Crystal	Space group	measured	Method	Result
Sc5CoIn2	Pbam	-	DFT-r2SCAN	energy above the hull (EAH) 69 meV atom⁻¹; E$_{coh}$ per atom 4.07 eV/atom; density of states at the Fermi level 0.62 per eV per atom; bare linear specific-heat coefficient γ$_b$ 11.60 mJ/(mol K²); ρ$_{calc}$ 4.96 g/cc
tantalum diselenide (TaSe2)	#2	TaSe2 (P63/mmc): Sommerfeld coefficient 4.5 mJ/(mol K²) (with the Fermi surface partly gapped by charge-density waves, from the heat capacity); TaSe2 (α): density 8.6 g/cm³	r2SCAN+rVV10	energy above the hull (EAH) 21 meV atom⁻¹; E$_{coh}$ per atom 5.50 eV/atom; density of states at the Fermi level 0.28 per eV per atom; bare linear specific-heat coefficient γ$_b$ 1.98 mJ/(mol K²); ρ$_{calc}$ 8.44 g/cc; formation energy E$_f$ calculated with spin–orbit coupling (SOC) -0.915 eV/atom